r2SCAN+rVV10 predicts that MgLiCl$_{3}$ (Imm2, orthorhombic) has an atomic volume of 19.9 A^3/atom.
r²SCAN gives NbLiK$_{2}$O$_{4}$ (I$\bar{4}$, tetragonal) an atomic volume of 16.2 A^3/atom.
PET-OMAD-S (machine-learned potential) predicts that cubic rhenium trioxide has an atomic volume of 13.2 A^3/atom. In the lab, ReO3 (Pm-3m) shows a volume of 13.02 Å³/atom (diffraction).
DFT-LDA gives lithium (Fm$\bar{3}$m, cubic) an atomic volume of 18.7 A^3/atom. As measured, Li (Fm-3m) has a volume of 21.35 Å³/atom (diffraction).
r²SCAN gives Sc2O2S (P-3m1) an atomic volume of 13.5 A^3/atom. As measured, Sc2O2S (P63/mmc) has a volume of 13.43 Å³/atom (diffraction).
DFT-LDA predicts that BaGaSiH (Cm) has an atomic volume of 19.4 A^3/atom. As measured, BaGaSiH (P3m1) has a volume of 21.11 Å³/atom (diffraction).
r2SCAN+rVV10 predicts that Li2BeO2 (Amm2) has an atomic volume of 8.8 A^3/atom.
EAM (force field) gives Fe2Co5Ni (P4/mmm) an atomic volume of 11.2 A^3/atom.
GGA-PBE predicts that hexagonal manganese antimonide has an atomic volume of 20.3 A^3/atom. In the lab, it shows a volume of 21.42 Å³/atom (diffraction).
r2SCAN+D4 predicts that RhSe$_{3}$ (C2/m, monoclinic) has an atomic volume of 23.4 A^3/atom.
r²SCAN gives cobalt oxyhydroxide (Pmn2$_{1}$, orthorhombic) an atomic volume of 6.8 A^3/atom. When CoO(OH) (P63/mmc) is measured, the volume is 7.77 Å³/atom (diffraction).
GGA-PBE gives Cr$_{3}$Cs$_{2}$Se$_{4}$ (Fmm2, orthorhombic) an atomic volume of 30.8 A^3/atom.
r²SCAN gives FeTaO4 (C2/m) an atomic volume of 12.7 A^3/atom.
GFN1-xTB (tight binding) predicts that cubic indium phosphide (F$\bar{4}$3m, cubic) (-1% biaxial strain in the (111) plane) has an atomic volume of 26.3 A^3/atom. In experiments on unstrained InP (F-43m), the volume is 25.41 Å³/atom (diffraction).
PET-OMat-S (machine-learned potential) predicts that NbTaN$_{2}$ (P$\bar{6}$m2, hexagonal) has an atomic volume of 11.0 A^3/atom.
r2SCAN+rVV10 predicts that Y2HgS4 (P-1) has an atomic volume of 26.1 A^3/atom.
GFN1-xTB (tight binding) predicts that boron nitride (Fmm2, orthorhombic) (-1.5% biaxial strain in the (010) plane) has an atomic volume of 9.0 A^3/atom. In experiments on unstrained BN (F-43m), the volume is 5.91 Å³/atom (diffraction).
r2SCAN+rVV10 predicts that Tl$_{3}$RbI$_{4}$ (Pm$\bar{3}$m, cubic) has an atomic volume of 43.5 A^3/atom.
PET-MAD-S 1.6 (machine-learned potential) predicts that GaIn$_{2}$N$_{3}$ (I4/mmm, tetragonal) has an atomic volume of 11.6 A^3/atom.
r2SCAN+rVV10 predicts that PbTlNaO$_{2}$ (C2/m, monoclinic) has an atomic volume of 18.5 A^3/atom.
GGA-PBE gives Al$_{3}$Mo$_{4}$Sc$_{2}$B$_{6}$ (R$\bar{3}$m, rhombohedral) an atomic volume of 12.4 A^3/atom.
WC predicts that LaPb3 (Pm-3m) has an atomic volume of 29.6 A^3/atom. When it is measured, the volume is 30.16 Å³/atom (diffraction).
r²SCAN predicts that TaSi (Pm-3m) has an atomic volume of 15.4 A^3/atom.
r²SCAN predicts that Rb2Mo3O10 (C2/c) has an atomic volume of 17.6 A^3/atom.
DFT-LDA predicts that KI (Fm-3m) has an atomic volume of 39.5 A^3/atom. As measured, KI (Fm-3m) has a volume of 44.09 Å³/atom (diffraction).
r²SCAN predicts that CuZrP (Pnma, orthorhombic) has an atomic volume of 14.9 A^3/atom.
r2SCAN+rVV10 predicts that PtK$_{2}$P$_{2}$ (Cmcm, orthorhombic) has an atomic volume of 26.7 A^3/atom.
r2SCAN+rVV10 gives CaSrO$_{2}$ (I4$_{1}$/amd, tetragonal) an atomic volume of 15.3 A^3/atom.
r2SCAN+rVV10 predicts that defect chalcopyrite cadmium indium telluride has an atomic volume of 35.3 A^3/atom. When it is measured, the volume is 34.10 Å³/atom (diffraction).
r²SCAN predicts that CuNaS (P6$_{3}$/mmc, hexagonal) has an atomic volume of 17.7 A^3/atom.
GGA-PBEsol predicts that strontium diboride (P6/mmm, hexagonal) has an atomic volume of 13.5 A^3/atom.
PBE+D3(BJ) gives AlGaPSb (Pmm2, orthorhombic) (-2.4% uniaxial strain along [010]) an atomic volume of 24.0 A^3/atom.